Simulation summary

Formula; Space group; Case; Method; Remark; V/N [Å3/atom]; observed
Na3AgF6; P2_1/c; -; DFT-r2SCAN; -; 13; -
Ba4SiI4; C2/m; -; r²SCAN+rVV10; -; 47; -
Cs2AgAuTe2; P-6m2; +0.5% uniaxial strain parallel to [0001]; r²SCAN50; -; 37; -
Nb3TiC2Ge2; P3m1; -; DFT-PBEsol; -; 14; -
TiSn3O8; P2; -; r²SCAN+rVV10; -; 11; -
CaF2-type PtGa2; -; -; DFT-PBEsol; -; 17; volume = 17.21 Å³/atom (diffraction)
NiCuTe; F-43m; under biaxial strain of -2% in the (001) plane; DFT-r2SCAN; -; 16; -
NaLiNbCl6; P-31c; -; r²SCAN+rVV10; -; 23; -
NpBr3; P63/m; -; HISS; -; 30; volume = 29.73 Å³/atom (diffraction)
Ba8Zr7WO24; Pm-3m; -; r²SCAN0; -; 14; -
Cu5Mg; R32; -; DFT-HSE06; -; 13; -
In4BiSb3; I4mm; -; vdW-DF-cx; doubtful: it relaxed to a cell whose proportions differ from the given one's by over 8%; 28; -